Values from experiment

| composition | volume of the unit cell, measured |
|---|---|
| Sb2Te3 (Bi2Te3-type rhombohedral, R-3m, hexagonal axes, Z = 3, 300 K, hexagonal setting, neutron powder diffraction) | 480.2 Å³, or 32.01 Å³ per atom |
| NaNbO3 (Pm-3m, 5 atoms per cell, diffraction) | 61.18 Å³, or 12.24 Å³ per atom |
| C9H7BrO2 (P1, 38 atoms per cell, 100 K, diffraction) | 394.4 Å³, or 10.38 Å³ per atom |
| KCr3O8 (C2/m, Z = 2, diffraction) | 357.3 Å³, or 14.89 Å³ per atom |